Within PET-OMat-S (machine-learned potential), wurtzite ZnS (P6$_3$mc) ((0001) plane strained biaxially by +3%) is found to have an isotropic average of the lattice thermal conductivity tensor at room temperature of 18.63 W/(m K), an in-plane (⊥ c) lattice thermal conductivity at room temperature of 18.03 W/(m K), a phonon thermal conductivity along the c-axis at room temperature of 19.83 W/(m K) and an isotropic average of the lattice thermal conductivity tensor at room temperature in the absence of isotopic disorder of 19.36 W/(m K). Measurements on unstrained ZnS (F-43m) find a thermal conductivity of 27 W/(m K) (m-ZnS grade). Measurements on unstrained ZnS (phase not stated) find a thermal conductivity of 0.27 W/(cm K) (300 K, pulse method). Measurements on unstrained ZnS (wurtzite, P63mc) find a thermal conductivity of 27 W/(m K) (in the basal plane).

Within PBEsol, zinc-blende GaAs is found to have an isotropic average of the lattice thermal conductivity tensor at room temperature of 36.97 W/(m K) and an isotropic average of the lattice thermal conductivity tensor at room temperature in the absence of isotopic disorder of 37.75 W/(m K). In experiments on it, the thermal conductivity is 0.46 W/(cm K) (high resistivity).

LaYO$_3$ (P3m1) (at p = 3 GPa) was studied in PET-MAD-S 1.6 (machine-learned potential), where its isotropic average of the lattice thermal conductivity tensor at room temperature equals 4.369 W/(m K), its in-plane (⊥ c) lattice thermal conductivity at room temperature equals 4.492 W/(m K), its phonon thermal conductivity along the c-axis at room temperature equals 4.122 W/(m K) and its isotropic average of the lattice thermal conductivity tensor at room temperature in the absence of isotopic disorder equals 4.370 W/(m K).

Within PET-MAD-S 1.6 (machine-learned potential), rock-salt CaTe (at p = 4 GPa) is found to have an isotropic average of the lattice thermal conductivity tensor at room temperature of 16.37 W/(m K) and an isotropic average of the lattice thermal conductivity tensor at room temperature in the absence of isotopic disorder of 17.34 W/(m K).

CdCl$_2$ (R$\bar{3}$m) was studied in PET-OMat-S+D3(BJ) (machine-learned potential), where its isotropic average of the lattice thermal conductivity tensor at room temperature equals 2.495 W/(m K), its in-plane (⊥ c) lattice thermal conductivity at room temperature equals 3.271 W/(m K), its phonon thermal conductivity along the c-axis at room temperature equals 0.942 W/(m K) and its isotropic average of the lattice thermal conductivity tensor at room temperature in the absence of isotopic disorder equals 2.513 W/(m K).

Within PET-OMat-S (machine-learned potential), B$_2$PN (P$\bar{4}$m2) is found to have an isotropic average of the lattice thermal conductivity tensor at room temperature of 89.89 W/(m K), an in-plane (⊥ c) lattice thermal conductivity at room temperature of 92.39 W/(m K), a phonon thermal conductivity along the c-axis at room temperature of 84.87 W/(m K) and an isotropic average of the lattice thermal conductivity tensor at room temperature in the absence of isotopic disorder of 94.55 W/(m K).

Within PBEsol, NaCl-type SrTe (at p = 1 GPa) is found to have an isotropic average of the lattice thermal conductivity tensor at room temperature of 10.91 W/(m K) and an isotropic average of the lattice thermal conductivity tensor at room temperature in the absence of isotopic disorder of 11.26 W/(m K).

zinc-blende ZnSe (F$\bar{4}$3m) (at p = 1 GPa) was studied in PBEsol, where its isotropic average of the lattice thermal conductivity tensor at room temperature equals 21.42 W/(m K) and its isotropic average of the lattice thermal conductivity tensor at room temperature in the absence of isotopic disorder equals 22.60 W/(m K). When ZnSe (F-43m) at ambient pressure is measured, the thermal conductivity is 18 W/(m K) (polycrystal, CVD).

Within PET-OMat-S+D3(BJ) (machine-learned potential), marcasite-type RuAs$_2$ (Pnnm) is found to have an isotropic average of the lattice thermal conductivity tensor at room temperature of 34.80 W/(m K) and an isotropic average of the lattice thermal conductivity tensor at room temperature in the absence of isotopic disorder of 36.98 W/(m K). Experiment gives RuAs2 (Pnnm) a thermal conductivity of 16 W/(m K) (polycrystal, 295 K, laser flash).

Within PET-MAD-S 1.6 (machine-learned potential), 2H-AgGaO2 (P63/mmc) is found to have an isotropic average of the lattice thermal conductivity tensor at room temperature of 20.23 W/(m K), an in-plane (⊥ c) lattice thermal conductivity at room temperature of 19.31 W/(m K), a phonon thermal conductivity along the c-axis at room temperature of 22.06 W/(m K) and an isotropic average of the lattice thermal conductivity tensor at room temperature in the absence of isotopic disorder of 20.47 W/(m K).

Within PET-OMAD-S+D3(BJ) (machine-learned potential), ordered AlP$_{0.5}$Sb$_{0.5}$ (P$\bar{4}$m2) (at p = 1 GPa) is found to have an isotropic average of the lattice thermal conductivity tensor at room temperature of 29.10 W/(m K), an in-plane (⊥ c) lattice thermal conductivity at room temperature of 31.04 W/(m K), a phonon thermal conductivity along the c-axis at room temperature of 25.23 W/(m K) and an isotropic average of the lattice thermal conductivity tensor at room temperature in the absence of isotopic disorder of 29.62 W/(m K).

O3-NaScO2 (R-3m) (-1% biaxial strain in the (0001) plane) was studied in PET-OMat-S (machine-learned potential), where its isotropic average of the lattice thermal conductivity tensor at room temperature equals 11.13 W/(m K), its in-plane (⊥ c) lattice thermal conductivity at room temperature equals 13.79 W/(m K), its phonon thermal conductivity along the c-axis at room temperature equals 5.811 W/(m K) and its isotropic average of the lattice thermal conductivity tensor at room temperature in the absence of isotopic disorder equals 11.14 W/(m K).

Within PET-OMat-S (machine-learned potential), BN (F$\bar{4}$3m) (uniaxially strained by +1.5% along [110]) is found to have an isotropic average of the lattice thermal conductivity tensor at room temperature of 712.2 W/(m K) and an isotropic average of the lattice thermal conductivity tensor at room temperature in the absence of isotopic disorder of 1478 W/(m K). Experiment gives unstrained BN (cubic, F-43m) a thermal conductivity of 6 W/(cm K) (polycrystal).

ScAgO2 (P63/mmc) was studied in PET-MAD-S 1.6 (machine-learned potential), where its isotropic average of the lattice thermal conductivity tensor at room temperature equals 20.61 W/(m K), its in-plane (⊥ c) lattice thermal conductivity at room temperature equals 20.10 W/(m K), its phonon thermal conductivity along the c-axis at room temperature equals 21.62 W/(m K) and its isotropic average of the lattice thermal conductivity tensor at room temperature in the absence of isotopic disorder equals 20.71 W/(m K).

Within PET-OMAD-S (machine-learned potential), hieratite (K$_2$SiF$_6$) (at p = 12 GPa) is found to have an isotropic average of the lattice thermal conductivity tensor at room temperature of 4.770 W/(m K) and an isotropic average of the lattice thermal conductivity tensor at room temperature in the absence of isotopic disorder of 4.790 W/(m K).

alpha-LiAlO$_2$ (R$\bar{3}$m) was studied in PBEsol, where its isotropic average of the lattice thermal conductivity tensor at room temperature equals 23.78 W/(m K), its in-plane (⊥ c) lattice thermal conductivity at room temperature equals 30.54 W/(m K), its phonon thermal conductivity along the c-axis at room temperature equals 10.24 W/(m K) and its isotropic average of the lattice thermal conductivity tensor at room temperature in the absence of isotopic disorder equals 24.74 W/(m K). Measurements on LiAlO2 (P41212) find a thermal conductivity of 13.5 W/(m K) (300 K, experimental value quoted from Ortiz et al.).